UAu2Si2 (I4/mmm, Z = 2, single crystal, 295 K, single-crystal X-ray diffraction) was studied experimentally, and its unit cell volume equals 183 Å³. K2C2 (I41/acd, Z = 8, 298 K, powder X-ray diffraction) was studied experimentally, and its unit cell volume equals 846 Å³.